Compound & Symmetry & Method & Sommerfeld coefficient [mJ/(mol K²)] & experiment \\
\hline
LaNi & Cmcm & PBEsol with the coupling to phonons & 5.95 & Sommerfeld coefficient = 5 mJ/(mol K²) \\
LiFeP & P4/nmm & PBEsol with the coupling to phonons & 4.14 & Sommerfeld coefficient = 16.08 mJ/(mol K²) (at low temperatures, from the heat capacity above Tc, on a polycrystal) \\
B2 LaMg & - & PBEsol with the coupling to phonons & 7.80 & Sommerfeld coefficient = 6.8 mJ/(mol K²) (specific heat) \\
LaSi2 & P6/mmm & PBEsol with the coupling to phonons & 10.95 & LaSi2 (ThSi2 type, I41/amd): Sommerfeld coefficient = 6 mJ/(mol K²) (polycrystal) \\
Ca & P63/mmc & PBEsol with the coupling to phonons & 4.57 & Ca (fcc, Fm-3m): Sommerfeld coefficient = 2.9 mJ/(mol K²) \\
LaNiSi & I41md & PBEsol with the coupling to phonons & 9.02 & Sommerfeld coefficient = 8.88 mJ/(mol K²) (from the normal-state heat capacity, on a polycrystal) \\
orthorhombic OsB2 & - & PBEsol with the coupling to phonons & 2.06 & Sommerfeld coefficient = 1.95 mJ/(mol K²) (below 10 K, by heat capacity, on a single crystal) \\
γ-MoC & - & PBEsol with the coupling to phonons & 1.13 & MoC (phase not stated): Sommerfeld coefficient = 4.4 mJ/(mol K²) (nearly stoichiometric, composition closest to 1:1) \\